According to DFT-r2SCAN, orthorhombic cobalt monoboride in Pnma has a V/N of 8 Å³ per atom. When it is measured, the volume is 7.86 Å³/atom (diffraction).
At the r2SCAN+D3(BJ) level, monoclinic Bi₇AsS₁₂ in Pm shows a V/N of 25 Å³ per atom.
According to r2SCAN+rVV10, orthorhombic ZrCoGa₂ in Cmcm has a V/N of 15 Å³ per atom.
According to DFT-r2SCAN, tetragonal Hf₂TaNi₉ in P4/mmm has a V/N of 12 Å³ per atom.
According to DFT-r2SCAN, orthorhombic BaPbZr₂O₆ in Amm2 has a V/N of 15 Å³ per atom.
According to r2SCAN+rVV10, orthorhombic Tl₂SrSiO₄ in Pmn2₁ has a V/N of 19 Å³ per atom.
At the DFT-r2SCAN level, tetragonal CaRu₄B₄ in P4₂/n shows a V/N of 12 Å³ per atom.
According to DFT-r2SCAN, monoclinic Hf₂Te in C2/m has a V/N of 24 Å³ per atom.
At the DFT-r2SCAN level, tetragonal TcGe₂ in I4/mmm shows a V/N of 15 Å³ per atom.
At the DFT-r2SCAN level, cubic HfZrIrCu in F-43m shows a V/N of 17 Å³ per atom.
According to DFT-r2SCAN, monoclinic Na₃ScTi₂Se₆ in C2/m has a V/N of 22 Å³ per atom.
At the r2SCAN+rVV10 level, TlZnPuS3 in Cmcm shows a V/N of 25 Å³ per atom.
According to DFT-r2SCAN, ZnMn2TiO6 in R3 (-0.75% biaxial strain in the (0001) plane) has a V/N of 10 Å³ per atom.
According to DFT (LDA), RbNaRhF6 in P312 has a V/N of 17 Å³ per atom.
According to MACE-MPA-0 (machine-learned potential), hexagonal BaPt₃Cu₂ in P6/mmm has a V/N of 19 Å³ per atom.
At the r2SCAN+rVV10 level, triclinic C₇H₁₆F₃NO₃S in P-1 shows a V/N of 9 Å³ per atom. Measurements on it find a volume of 10.01 Å³/atom (173 K, diffraction).
According to DFT-PBEsol, monoclinic ordered TaSi₀.₇₅Ge₀.₂₅ in C2/m has a V/N of 16 Å³ per atom.
According to DFT-PBEsol, monoclinic LaZnSi₂ in P2₁/m (uniaxially strained by +1.5% along [100]) has a V/N of 19 Å³ per atom.
According to DFT (LDA), rhombohedral ordered PbS₀.₈Te₀.₂ in R-3m has a V/N of 26 Å³ per atom.
According to DFT-r2SCAN, rhombohedral ZnInAsTe in R3m has a V/N of 29 Å³ per atom.
At the HSE06+D3 level, cubic rubidium hexabromostannate shows a V/N of 32 Å³ per atom.
At the DFT-r2SCAN level, Ag3BiF6 in P21/c shows a V/N of 16 Å³ per atom.
According to r2SCAN0, K4Si23 in Pm-3n has a V/N of 20 Å³ per atom. In the lab, it shows a volume of 20.24 Å³/atom (diffraction).
According to r2SCAN+U+rVV10, tetragonal K₆FeBr₈ in I4/mmm has a V/N of 36 Å³ per atom.